Computed values

B2 ScRu (space group Pm-3m), +0.5% biaxial strain in the (001) plane by PBE → density of states within about 0.2 eV of the Fermi level 0.952 states/eV per atom, mean Fermi velocity 5.088 10⁵ m/s, energy relative to the unstrained cell 0.671 meV/atom, mean in-plane stress, positive in tension 1.258 GPa
Al2Cu, film, in (101) orientation,, ~8 Å thick by PBEsol (remark: doubtful) → density of states within about 0.2 eV of the Fermi level 0.364 states/eV per atom
trigonal HfTaC (space group P3m1), in the unit cell of HfMoC by PBEsol → density of states within about 0.2 eV of the Fermi level 0.838 states/eV per atom, mean Fermi velocity 3.317 10⁵ m/s, Drude plasma energy (mean over directions) 4.785 eV, Drude plasma energy (in the basal plane) 4.894 eV, Drude plasma energy (along c) 4.560 eV, resistivity times mean free path, ρλ (mean over directions) 8.313 10⁻¹⁶ Ω m²
nickeline (NiAs) (space group P63/mmc), +2% biaxial strain in the (11-20) plane, other dimensions held by LDA → density of states within about 0.2 eV of the Fermi level 0.584 states/eV per atom, mean Fermi velocity 5.549 10⁵ m/s, energy relative to the unstrained cell 12.30 meV/atom, mean in-plane stress, positive in tension 6.830 GPa
B2 YZn (space group Pm-3m), -2% biaxial strain parallel to (001) by PBEsol → density of states within about 0.2 eV of the Fermi level 1.129 states/eV per atom, mean Fermi velocity 2.838 10⁵ m/s, Drude plasma energy (mean over directions) 4.080 eV, Drude plasma energy (in the basal plane) 3.801 eV, Drude plasma energy (along c) 4.587 eV, resistivity times mean free path, ρλ (mean over directions) 11.00 10⁻¹⁶ Ω m²
tetragonal TiRu2Ta (space group P4/mmm) by WC → density of states within about 0.2 eV of the Fermi level 0.844 states/eV per atom, mean Fermi velocity 3.397 10⁵ m/s
tetragonal TaVN (space group P4/nmm) by r2SCAN → density of states within about 0.2 eV of the Fermi level 0.454 states/eV per atom, shear modulus (Hill average) 158.2 GPa, Young's modulus (Hill average) 403.1 GPa, elastic constant C11 531.0 GPa, elastic constant C12 227.8 GPa, elastic constant C13 181.3 GPa
NbCo2Al (space group P4/mmm), on the lattice of NbRu2Al by PBEsol → density of states within about 0.2 eV of the Fermi level 0.615 states/eV per atom, mean Fermi velocity 2.773 10⁵ m/s, spin polarisation near the Fermi level 63.92 %, largest spin moment on one atom 1.047 μB, Drude plasma energy (mean over directions) 3.550 eV, Drude plasma energy (in the basal plane) 3.613 eV [lab value: unstrained NbCo2Al (Fm-3m): ordered moment 0.67 μB (for Co)]
rhombohedral AuAlBr4 (space group R-3m) by LDA → density of states within about 0.2 eV of the Fermi level 0.692 states/eV per atom
cubic MgNi2Sn (space group Fm-3m) by WC → density of states within about 0.2 eV of the Fermi level 0.511 states/eV per atom, mean Fermi velocity 6.342 10⁵ m/s
KBi2 (space group Fd-3m) by LDA (remark: doubtful) → density of states within about 0.2 eV of the Fermi level 0.285 states/eV per atom
B2 TiRu (space group Pm-3m), +3% biaxial strain in the (110) plane by r2SCAN → density of states within about 0.2 eV of the Fermi level 0.229 states/eV per atom, mean Fermi velocity 7.053 10⁵ m/s, Drude plasma energy (mean over directions) 4.481 eV, resistivity times mean free path, ρλ (mean over directions) 17.54 10⁻¹⁶ Ω m², energy relative to the unstrained cell 29.56 meV/atom, mean in-plane stress, positive in tension 10.44 GPa
Heusler ScPd2In by MS2 → density of states within about 0.2 eV of the Fermi level 0.470 states/eV per atom, mean Fermi velocity 6.766 10⁵ m/s
tetragonal Ge3C (space group P-4m2) by PBEsol → density of states within about 0.2 eV of the Fermi level 0.110 states/eV per atom, shear modulus (Hill average) 65.73 GPa, Young's modulus (Hill average) 162.2 GPa, elastic constant C11 180.1 GPa, elastic constant C12 54.88 GPa, elastic constant C13 65.46 GPa
B2 ScPt by r2SCAN → density of states within about 0.2 eV of the Fermi level 0.517 states/eV per atom, mean Fermi velocity 8.469 10⁵ m/s, Drude plasma energy (mean over directions) 7.461 eV, resistivity times mean free path, ρλ (mean over directions) 7.503 10⁻¹⁶ Ω m²
hexagonal diplatinum silicide, under 5 GPa by r2SCAN → density of states within about 0.2 eV of the Fermi level 0.206 states/eV per atom